Calculated properties

Q: What does HSE06+SOC give for mobile holes (h⁺) in Sr₃GaN₃ (P6₃/m)?
A: The 900 K Seebeck coefficient when doped to 1e+18 carriers per cubic centimeter is 802 μV/K, the 900 K Seebeck coefficient when doped to 1e+19 carriers per cubic centimeter is 609 μV/K, the 900 K Seebeck coefficient when doped to 1e+20 carriers per cubic centimeter is 411 μV/K and the 900 K Seebeck coefficient when doped to 1e+21 carriers per cubic centimeter is 216 μV/K.

Q: What does r2SCAN+rVV10 give for a nanosheet of Si₂Te (Cmcm) (1-layer)?
A: The energy of cleavage is 0.33 J/m².

Q: What does r2SCAN give for FrTlF₂ (C2/m)?
A: The m*h,b is 0.99 m_e, the mh* at 8° from [101̄] is 2.6 m_e and the hole mass 27° off the ab-plane normal is 9.0 m_e.

Q: What does r2SCAN give for Cs₂NaZnF₆ (Fm3̄m) (remark: without LO-TO splitting)?
A: The highest phonon wavenumber at q = 0 (without LO–TO splitting) is 408 cm-1.

Q: What does r2SCAN+U give for manganese selenite (Pnma)?
A: The energy above hull (E_hull) is 10 meV/atom and the calculated density is 4.87 g/cm³.

Task: estimate the r2SCAN result for La₂AlCrS₆ (P2₁/c).
Answer: effective mass of electrons at an angle of 22° to [101] 0.88 m_e, electron effective mass along the b axis 0.92 m_e and effective mass of electrons at an angle of 14° to [101̄] 2.3 m_e

Task: estimate the HSE06 result for LaScN₂ (R3̄m).
Answer: calculated Eg^dir 1.14 eV, calculated density 5.99 g/cm³ and E_hull (compound itself excluded from the hull) 202 meV/atom

Q: What does r2SCAN give for Pd₈SeS (P4̄) (ε_[100] = -0.8%, uniaxial)?
A: The calculated band-gap energy is 0.00 eV.

Q: What does r2SCAN+rVV10 with HSE06 band edges give for Fm-3m SrF2(110) on F-43m VFeSb(110)?
A: The valence band offset ΔEv (positive if lower in the substrate) is -5.75 eV and the conduction band offset ΔEc (positive if lower in the substrate) is 1.88 eV.

Task: estimate the r2SCAN result for Sc₂Co₂In (Cmmm).
Answer: imaginary dielectric function ε2 (interband only) at 3 eV 16 and imaginary dielectric function ε2 (interband only) at 5 eV 7.8

Task: estimate the r2SCAN+U result for HgFePuO6 (P-31c).
Answer: formation energy per atom -1.71 eV per atom

Q: What does r2SCAN give for gadolinium zirconate (Fd3̄m)?
A: The bulk elastic modulus is 177 GPa.
In the lab, Gd2Zr2O7 (Fd-3m) shows a bulk modulus of 156 GPa (powder).